{"compound": "Ag8Se2S", "space_group": "Cm", "method": "DFT (r2SCAN)", "Ag 4d orbital occupancy per atom": 9.8, "centroid of the occupied Ag 4d PDOS (E_VBM = 0) [eV]": -4.40, "Se 4p orbital occupancy per atom": 4.8, "centroid of the occupied Se 4p PDOS (E_VBM = 0) [eV]": -3.31, "S 3p orbital occupancy per atom": 4.9, "centroid of the occupied S 3p PDOS (E_VBM = 0) [eV]": -3.39}
{"compound": "alpha-Bi2Se3", "method": "vdW-DF3-opt2", "formation energy [eV per atom]": -0.38, "observed": "formation enthalpy = -140 kJ/mol (tetradymite type, 273 K)"}
{"compound": "Im-3m Na(110) on P63/mmc Ru(0001)", "method": "r2SCAN+rVV10", "work of separation (WoS) [J m-2]": 1.64, "d_min (film–substrate) [Å]": 2.85, "contact potential difference [eV]": -2.26}
{"compound": "CsAg2AuS2", "space_group": "C2/m", "method": "hybrid DFT (HSE06)", "computed minimum direct energy gap [eV]": 2.99, "computed band gap including spin-orbit coupling [eV]": 2.49, "computed minimum direct band gap with spin-orbit coupling [eV]": 2.87}
{"compound": "rock-salt HfN", "space_group": "Fm-3m", "method": "DFT (r2SCAN)", "imaginary part of the interband dielectric function at 3 eV": 0.72, "imaginary part of the interband dielectric function at 5 eV": 1.9}
{"compound": "inverse spinel NiFe2O4", "space_group": "Imma", "system": "300 K", "method": "r2SCAN+U", "a-axis lattice thermal conductivity [W/m-K]": 30, "κL,b [W/m-K]": 29, "κ_lat (c axis) [W/m-K]": 28, "observed": "NiFe2O4 (Fd-3m): thermal conductivity = 12.3 W/(m K) (polycrystal, 93.3% dense, 300 K, laser flash diffusivity)"}
{"compound": "Bi2 Cl1 O4 Sm1", "space_group": "P4/mmm", "method": "DFT (r2SCAN)", "density-of-states mass of conduction electrons [m_e]": 0.31, "effective density of states in the conduction band at 300 K [cm^-3]": 4.3e+18, "energy separation between the two lowest conduction bands [eV]": 2.27, "mh [m_e]": 1.1, "m*_DOS,h [m_e]": 2.2, "effective density of states in the valence band at 300 K [cm^-3]": 8.1e+19}
{"compound": "strontium ruthenium zinc carbide (SrRu2Zn2C)", "space_group": "P4/mmm", "system": "recoil-free γ-ray resonance absorption by ruthenium-99", "method": "DFT (r2SCAN)", "Ru isomer shift δ (vs. Ru metal) [mm/s]": -0.32, "nuclear quadrupole coupling constant of ruthenium [mm/s]": 0.86, "principal EFG component Vzz at the Ru site [×10²¹ V/m²]": 11.2, "Ru-site field-gradient asymmetry parameter": 0.22}
{"compound": "intermetallic TaAuZn", "space_group": "P4/nmm", "method": "DFT (r2SCAN)", "density of states at the Fermi level with spin-orbit coupling [per eV per atom]": 0.36}
{"compound": "SrCaIr2Fe2Ge4", "space_group": "C222", "method": "DFT (r2SCAN)", "calculated density [g cm⁻³]": 8.335, "avg. NN distance rNN [Å]": 2.606, "length of lattice vector a [Å]": 5.796, "unit-cell parameter b [Å]": 10.79, "length of lattice vector c [Å]": 5.823, "Ca–neighbour distance averaged over the 16 closest atoms [Å]": 3.288}
{"compound": "N1 P2 V6", "space_group": "C2/m", "method": "DFT (r2SCAN)", "real permittivity ε′ at 633 nm": -1.0, "imaginary dielectric function ε2(633 nm)": 26}
{"compound": "Na2LaYS4", "space_group": "P2/m", "method": "r2SCAN shifted to the HSE06 gap", "lowest photon energy with direct absorption coefficient α_dir ≥ 1 μm⁻¹ [eV]": 3.75, "computed absorption threshold measured from the band-gap energy [eV]": 0.45, "lowest photon energy with direct absorption coefficient α_dir ≥ 10 μm⁻¹ [eV]": 3.92, "absorption coefficient at 589 nm from direct transitions [per μm]": 0.00, "ideal solar cell efficiency for a 0.5 μm thick absorber with direct absorption only [%]": 0.4}
{"compound": "MgNbRu2", "space_group": "P4/mmm", "method": "DFT (r2SCAN)", "plasma frequency [eV]": 5.15, "rms band velocity at the Fermi level [×10⁵ m/s]": 5.99, "ρλ [×10⁻¹⁶ Ω m²]": 11.8, "lowest free-carrier plasma energy [eV]": 4.14, "largest principal plasma frequency [eV]": 5.59, "resistivity × MFP along the best axis [×10⁻¹⁶ Ω m²]": 10.3}
{"compound": "RaVSe3", "space_group": "Cmc21", "method": "r2SCAN+rVV10", "magnetisation μ0M [T]": 0.090}
{"compound": "Ir2ZnAl", "space_group": "P4/mmm", "method": "DFT (r2SCAN)", "maximum phonon energy [meV]": 49}
{"compound": "MgTe", "space_group": "F-43m", "system": "interstitial H, in the growth that favours it most", "method": "r2SCAN+rVV10 with HSE06 band edges", "charge-state +1 formation energy (EF at the VB maximum) [eV]": 0.70, "charge-state -1 formation energy (EF at the VB maximum) [eV]": 3.62}